Calculated properties

Calculations on B32 LiGa(111)/CaF2-type NiSi₂(111) with r2SCAN+rVV10 yield a work of separation per unit area of 1.47 J/m², a shortest nearest-neighbor distance across the interface of 2.52 Å and a contact potential difference Φ(LiGa) − Φ(NiSi₂) of -1.45 eV.
With r2SCAN+U, we obtain for MnFe3Sn2(PO4)6 (R3) a spontaneous magnetization of 0.026 T.
Calculations on SnIrTi (Cm) with r2SCAN meta-GGA yield a titanium 3d occupation number per atom of 2.8, a VBM-referenced center of mass of the occupied Ti 3d partial DOS of -2.06 eV, an iridium 5d occupation number per atom of 8.1, a VBM-referenced center of mass of the occupied Ir 5d partial DOS of -3.18 eV, a tin 5s occupation number per atom of 1.4 and a VBM-referenced center of mass of the occupied Sn 5s partial DOS of -8.17 eV.
Calculations on positive charge carriers (holes) in GaCuTeSe (Cc) with HSE06 + SOC yield a peak relaxation-time-normalized power factor at 300 K with S at least 100 μV K⁻¹ in absolute value of 5.6 ×10¹⁰ W/(m K² s) and a peak relaxation-time-normalized power factor at 600 K with S at least 100 μV K⁻¹ in absolute value of 21 ×10¹⁰ W/(m K² s).
Calculations on amorphous aluminum yttrium silicon hafnium oxynitride (Y/(Al+Y+Si+Hf) = 0.24, Si/(Al+Y+Si+Hf) = 0.19, Hf/(Al+Y+Si+Hf) = 0.12, N/(N+O) = 0.19) with r2SCAN+rVV10 (remark: a learned potential made the glass) yield a mass density of 4.50 g/cm³.
With r2SCAN meta-GGA, we obtain for AlZnAg₂Te₄ (Ama2) a ρ of 5.601 g/cm³, a mean distance to the closest neighbouring atom of 2.642 Å, a cell parameter a of 8.739 Å, a cell parameter along the b axis of 8.938 Å and a unit-cell parameter c of 12.43 Å.
Calculations on CaLiCl₃ (Cmc2₁) (+2.25% shear strain between [001] and [010]) with rev-vdW-DF2 yield an energy difference ΔE with respect to the unstrained lattice of 0.499 meV per atom and a τ of 0.318 GPa.
With HSE06 hybrid DFT, we obtain for ZrGa₂Cl₆ (P2₁/c) a calculated Eg of 3.43 eV.
With r2SCAN+U, we obtain for Sr2CoO4 (I4/mmm) a G-modulus of 64.9 GPa, a Young's modulus E of 165 GPa, a ν of 0.27, a ρ of 5.38 g/cm³, a modulus of hydrostatic compression of 118 GPa and a universal anisotropy factor AU of 0.08.
With optB88-vdW, we obtain for MoW₂S₄Te₂ (Cm) (+2% uniaxial strain along [010]) an orientationally averaged effective hole mass (harmonic average) of 0.816 mₑ.
Calculations on Al₂Cu₂PtNiTi₂ (P-4m2) with r2SCAN meta-GGA yield a R(450 nm) of 41 %, a R(550 nm) of 43 %, a R(633 nm) of 49 % and a R(650 nm) of 49 %.
With r2SCAN+rVV10, we obtain for a-S₀.₃₅Si₀.₃₃Ge₀.₃₂ (remark: a learned potential made the glass) a high-frequency relative permittivity (ε∞) of 9.65 and an εs of 13.0.
With MEAM (force field), we obtain for AlN (-0.75% biaxial strain in the (11-20) plane) a volume of 10.4 Å3/atom. In the lab, unstrained AlN (P63mc) shows a volume of 10.43 Å³/atom (diffraction).
With r2SCAN meta-GGA, we obtain for zinc-blende AlP (F-43m) a formation energy per atom of -0.75 eV atom⁻¹. Experimentally, it has a formation enthalpy of -166.5 kJ/mol, or -0.8628 eV/atom (single crystal, 298 K).
With HSE06 + SOC, we obtain for positive charge carriers (holes) in AlInZnSe₄ (I-4) a peak thermoelectric power factor per relaxation time at 300 K of 13 ×10¹⁰ W/(m K² s), a peak thermoelectric power factor per relaxation time at 600 K of 33 ×10¹⁰ W/(m K² s) and a peak thermoelectric power factor per relaxation time at 900 K of 48 ×10¹⁰ W/(m K² s).
With HSE06 hybrid DFT, we obtain for orthorhombic BeSiN₂ a calculated Eg of 6.50 eV.
Calculations on Sr migration by the vacancy mechanism in Sr5(PO4)3F (P63/m) (charge: 2, path: the easiest) with r2SCAN on a learned potential's paths yield a migration barrier of 1.75 eV.
With r2SCAN meta-GGA, we obtain for a TiSi₂ contact to Si(001) an areal energy density of the interface of 1.54 J/m².
Calculations on a fluorine–silicon defect pair (FO–SiAl) in rhombohedral AlLaO₃ (R-3c) with HSE06 hybrid DFT yield a total magnetization for charge state q = +2 of 0 Bohr magnetons.
Calculations on amorphous hafnium lanthanum silicon barium oxynitride (La/(Hf+La+Si+Ba) = 0.28, Si/(Hf+La+Si+Ba) = 0.08, Ba/(Hf+La+Si+Ba) = 0.06, N/(N+O) = 0.14) with r2SCAN+rVV10 (remark: a learned potential made the glass) yield a harmonic heat capacity at 100 K of 0.134 J/g·K, a harmonic heat capacity at 150 K of 0.191 J/g·K, a harmonic heat capacity at 200 K of 0.234 J/g·K, a harmonic heat capacity at 250 K of 0.266 J/g·K, a harmonic heat capacity at 300 K of 0.289 J/g·K and a harmonic heat capacity at 400 K of 0.318 J/g·K.
Calculations on In₂ZrSc₄ (P-1) with r2SCAN meta-GGA yield an indium 5p occupation number per atom of 2.7 and an occupied In 5p band center relative to the Fermi level of -2.00 eV.
Calculations on AuAgS₄ (P2/c) with r2SCAN meta-GGA yield a F_vib including zero-point energy at 50 K of 37 meV per atom, a F_vib including zero-point energy at 100 K of 32 meV per atom, a F_vib including zero-point energy at 200 K of 12 meV per atom, a F_vib including zero-point energy at 298 K of -18 meV per atom, a F_vib including zero-point energy at 600 K of -150 meV per atom and a F_vib including zero-point energy at 1000 K of -385 meV per atom.
With HSE06 hybrid DFT, we obtain for Al₆CsO₂N₅ (I-42m) a calculated Eg of 3.25 eV.
Calculations on CdPrCsSe₃ (Cmcm) with r2SCAN+rVV10 yield a G-modulus of 15.7 GPa, a Young's modulus E of 38.9 GPa, a ν of 0.24, a ρ of 5.26 g/cm³, a modulus of hydrostatic compression of 23.4 GPa and a universal anisotropy factor AU of 1.5. Experiment gives it a density of 5.318 g/cm³ (orthorhombic, 153 K, calculated from X-ray cell).
With r2SCAN shifted to the HSE06 gap, we obtain for Sn₄OF₆ (P2₁2₁2₁) an energy at which direct absorption first reaches 1 per micrometre of 4.46 eV, a calculated excess of the optical onset over the energy gap of 0.52 eV, an energy at which direct absorption first reaches 10 per micrometre of 4.57 eV, an optical absorption coefficient for vertical transitions at a wavelength of 589 nm of 0.00 per μm and a limiting efficiency of a 0.5-micrometre-thick solar cell based on the direct absorption spectrum of 0.0 %.
Calculations on α-Th(100)/cubic TmMg(100) with r2SCAN+rVV10 yield a work of separation per unit area of 2.00 J/m², a shortest nearest-neighbor distance across the interface of 3.24 Å and a contact potential difference Φ(Th) − Φ(TmMg) of 0.43 eV.
Calculations on Ca3YS4 (Cmmm) with r2SCAN meta-GGA yield a volume of 22.4 Å3/atom.
With r2SCAN meta-GGA, we obtain for the NiCrAs₂(010) surface (Pnnm) (terminated by 2 As over Cr₂Ni₂, 2 As, 2 As and Ni and, on the other side, terminated by 2 As over Cr₂Ni) a mean surface energy γ of 0.89 J/m² and an average of the principal surface stresses (mean of both faces, tension positive) of 0.3 N/m.
Calculations on In0.625Ga0.375As/Al0.625Ga0.375As0.3125Sb0.6875 on InP(001) with HSE06 + SOC yield a CBM of Al₀.₆₂₅Ga₀.₃₇₅As₀.₃₁₂₅Sb₀.₆₈₇₅ relative to In₀.₆₂₅Ga₀.₃₇₅As of 1.05 eV, a VBM of In₀.₆₂₅Ga₀.₃₇₅As relative to Al₀.₆₂₅Ga₀.₃₇₅As₀.₃₁₂₅Sb₀.₆₈₇₅ of -0.307 eV, a calculated band gap of In₀.₆₂₅Ga₀.₃₇₅As of 0.536 eV and a calculated band gap of Al₀.₆₂₅Ga₀.₃₇₅As₀.₃₁₂₅Sb₀.₆₈₇₅ of 1.28 eV.
Calculations on Au(111) on In2O3(110) (bixbyite structure) with r2SCAN+rVV10 yield an interfacial separation of 2.31 Å.
Calculations on Mg6TlIn3 (P21/m) (wavelength: 1240, thickness: 10) with r2SCAN meta-GGA yield a b* value of -1, a C*ab of 1, a solar absorptance of a flat surface of 16 %, a daylight transmittance at a film thickness of 10 nm of 15 %, a photon-energy span of the hyperbolic band of 0.00 eV and a difference in reflectivity between polarization directions at a wavelength of 1240 nm of 5 points.
Calculations on beta-GaS (P63/mmc) with r2SCAN+rVV10 yield an average on-site IFC (Ga) of 172 N/m and an average on-site IFC (S) of 152 N/m.